Simulation summary

| crystal | symmetry | system | method | remark | result | experimental value |
|---|---|---|---|---|---|---|
| olivine-type Mn₂SiSe₄ | - | for T = 600 K | DFT (r2SCAN) | - | median heat-carrier MFP 11 nm; median phonon group velocity (heat-carrying modes) 2.1 km s⁻¹; median heat-carrier lifetime 4.4 ps | - |
| Ni₃RuSi₄ | Pm, monoclinic | - | DFT (r2SCAN) | - | E_form -0.53 eV per atom | - |
| monoclinic HfO₂ | P2₁/c, monoclinic | lanthanum-lithium pair (La_Hf–Liᵢ) | hybrid DFT (HSE06) | some electrons of La_Hf–Li_i(-1) may be the host's own | trap level Et − Ev (0/1-) 5.59 eV; trap depth Ec − Et (0/1-) 0.10 eV | - |
| Hf₂N | P3̄m1, trigonal | - | DFT (r2SCAN) | - | electron–phonon mass-enhancement parameter λ 0.59; proportion of the total e-ph coupling strength λ carried by the three lowest-lying branches 57 %; SC transition temperature (Tc) 2.7 K; superconducting Tc from anisotropic theory 3.1 K; McMillan Tc 3.1 K; Allen-Dynes superconducting critical temperature 3.1 K | - |
| CaPtSn | F-43m | - | DFT (r2SCAN) | - | mean atomic volume 24.4 Å³ per atom | - |
| MgZnSnSe₄ | I4̄, tetragonal | for T = 300 K | r²SCAN+rVV10 | - | ω at 50% κph accumulation 36 cm⁻¹; ω at 90% κph accumulation 70 cm⁻¹ | - |
| PuZrF₆ | R3̄m, rhombohedral | - | r²SCAN+U | - | nearest-neighbour Zr–F distance 2.03 Å; nearest-neighbour Pu–F distance 2.44 Å | - |
| LiBeP | P4/nmm, tetragonal | - | HSE06+SOC | - | relaxation-time-normalized electrical conductivity of the undoped crystal parallel to the a axis at 900 K 0.00023 ×10¹⁸ per Ω m s; ratio of c-axis electrical conductivity to relaxation time at 900 K without doping 5.3e-05 ×10¹⁸ per Ω m s | - |
| Ba₃NCl₃ | C2/m, monoclinic | - | r²SCAN+rVV10 | - | average net Bader charge per Ba atom 1.44 e; average net Bader charge per N atom -1.78 e; average net Bader charge per Cl atom -0.85 e | - |
| Tl₂NiGeO₅ | P1, triclinic | - | r²SCAN+U | - | magnetization M 0.00 μB/atom | - |
| Ti3Co2Ga3 | P-62m | - | DFT (PBEsol) | - | mean atomic volume 13.9 Å³ per atom | - |
| Zr₂Zn₃In | Fmmm, orthorhombic | - | DFT (r2SCAN) | - | principal component of the electric field gradient at the indium site 8.12 ×10²¹ V/m²; asymmetry parameter of the electric field gradient at In 0.08; abs(CQ) for In 152 MHz; highest In NQR frequency 25.2 MHz | - |
| KLi₃Fe(C₂O₄)₃ | C2/c, monoclinic | - | r²SCAN+U | - | O 2p orbital occupancy per atom 4.7; centroid of the occupied O 2p PDOS (E_VBM = 0) -4.87 eV | - |
| CaIr₂GaAs | P4/nmm, tetragonal | - | DFT (r2SCAN) | - | nearest-neighbour Ir–As distance 2.42 Å; nearest-neighbour Ir–Ga distance 2.53 Å; nearest-neighbour Ca–Ir distance 3.11 Å | - |
| ScInS3 | Cmc21 | interstitial H | r²SCAN+rVV10 with HSE06 band edges | further charges may be stable | trap level Et − Ev (1+/1-) 1.91 eV; trap depth Ec − Et (1+/1-) 0.76 eV | - |
| Pd5Ge2 | C2/c | - | DFT (r2SCAN) | - | Pd 4d contribution to N(EF) in states per eV per Pd atom 0.22; Ge 4s contribution to N(EF) in states per eV per Ge atom 0.070; Ge 4p contribution to N(EF) in states per eV per Ge atom 0.30 | - |
| SrRu₂B₂ | I4/mmm, tetragonal | - | DFT (r2SCAN) | - | electron–phonon mass-enhancement parameter λ 0.37; proportion of the total e-ph coupling strength λ carried by the three lowest-lying branches 28 %; SC transition temperature (Tc) 0.17 K; superconducting Tc from anisotropic theory 0.23 K; McMillan Tc 0.21 K; Allen-Dynes superconducting critical temperature 0.21 K | - |
| LiI | P63mc | - | G0W0 with spin-orbit coupling | - | theoretical energy gap 6.45 eV | LiI (P63mc): optical gap = 6.12 eV (film, exciton spectrum) |
| MnSiF₆·6H₂O | P3̄, trigonal | - | r²SCAN+U+rVV10 shifted to the HSE06 gap | - | refractive index in the long-wavelength limit 1.38; electronic part of the relative permittivity (εel) 1.91; index of refraction at 589 nm 1.39; long-wavelength Δn 0.018; optical birefringence at 589 nm 0.018; Abbe number Vd 95 | MnSiF6(H2O)6 (phase not stated): refractive index = 1.357 (at 589 nm) |
| CaPtO₃ | Pnma, orthorhombic | - | DFT (r2SCAN) | - | vibrational Helmholtz energy A_vib at 50 K 64 meV atom⁻¹; vibrational Helmholtz energy A_vib at 100 K 63 meV atom⁻¹; vibrational Helmholtz energy A_vib at 200 K 54 meV atom⁻¹; vibrational Helmholtz energy A_vib at 298 K 38 meV atom⁻¹; vibrational Helmholtz energy A_vib at 600 K -49 meV atom⁻¹; vibrational Helmholtz energy A_vib at 1000 K -221 meV atom⁻¹ | - |
| amorphous Ge27Si5Se47Te21 | - | - | r²SCAN+rVV10 | a learned potential made the glass; this method failed its lab check; its conductivities tend to be low | AF thermal conductivity at 600 K 0.137 W/(m K) | - |
| Cs2BaTlSb2 | Pmc21 | - | r²SCAN+rVV10 | - | nearest-neighbour Tl–Sb distance 3.10 Å; nearest-neighbour Ba–Sb distance 3.51 Å; nearest-neighbour Cs–Sb distance 3.69 Å | - |
| LaCo₂SnSi | I4mm, tetragonal | keeping the LaCo₂SiGe lattice | hybrid DFT (HSE06) | - | density of states within about 0.2 eV of the Fermi energy 0.259 states/eV per atom | - |
| C₁₈H₁₄Cl₂CoN₂ | P2/c, monoclinic | - | r²SCAN+rVV10 | - | average net Bader charge per N atom -1.34 e; average net Bader charge per H atom 0.08 e; average net Bader charge per Co atom 1.20 e; average net Bader charge per C atom 0.09 e; average net Bader charge per Cl atom -0.68 e | - |
| VNiGa | P6₃/mmc, hexagonal | - | DFT (r2SCAN) | metallic, and in good metals electrons carry most of the heat | Pugh's ratio B/G 2.09; compressional wave velocity 5.76 km s⁻¹; transverse acoustic velocity 3.11 km s⁻¹; average sound velocity 3.48 km s⁻¹; TD 442 K; minimum lattice thermal conductivity 1.2 W/(m K) | - |
| Bi₂CuPtO₆ | P2₁/c, monoclinic | - | DFT (r2SCAN) | - | log-log slope of magnetic moment versus volume 0.32; bulk modulus 56.2 GPa | - |
| Zn₁₈Al₁₁ | Cm, monoclinic | - | DFT (r2SCAN) | - | Zn 3d orbital occupancy per atom 10; band center ε_3d − EF of occupied Zn states -7.81 eV; Al 3p orbital occupancy per atom 3.0; band center ε_3p − EF of occupied Al states -4.14 eV | - |
| KLaS₂ | R3̄m, rhombohedral | electron transport | r²SCAN+SOC | - | S (900 K, doping 1e+18 cm⁻³) -701 μV K⁻¹; S (900 K, doping 1e+19 cm⁻³) -503 μV K⁻¹; S (900 K, doping 1e+20 cm⁻³) -307 μV K⁻¹; S (900 K, doping 1e+21 cm⁻³) -130 μV K⁻¹ | - |
| Mg₃ZnS₄ | Pmn2₁, orthorhombic | temperature: 300 | DFT (r2SCAN) | - | max. principal κL (300 K, BTE, r2SCAN) 14.75 W/(m K); κL (avg., isotopically pure, 300 K, r2SCAN-BTE) 14.71 W/(m K); four-phonon contribution to the total scattering rate of heat-carrying phonons at 300 K (r2SCAN) 9.2 %; Λ50 at 300 K (phonon BTE, r2SCAN) 96.1 nm; aa component of the lattice thermal conductivity tensor at 300 K (BTE with r2SCAN force constants) 14.73 W/(m K); κL along b at 300 K (r2SCAN, phonon BTE) 12.61 W/(m K) | - |
| Au₂SbAsTe₂ (0 1 0) | P2₁/c, monoclinic | - | r²SCAN+rVV10 | - | surface formation energy 0.41 J/m^2 | - |
| Zr2As2SeS | Imm2 | - | DFT (r2SCAN) | - | wavelength of the reflectance dip 450 nm; minimum reflectance of the dip 41 % | - |
| Ti2Co3RuIn2 | Pn-3m | double counting: fixed, bands: r2scan, kelvin: 600 | r²SCAN+DMFT at 600 K with a fixed double counting, paramagnetic | - | theoretical paramagnetic-phase band gap from dynamical mean-field theory 0.0 eV; largest long-time local moment (z component, paramagnetic DMFT) 0.33 μB; largest single-axis instantaneous local moment from dynamical mean-field theory 1.54 μB | - |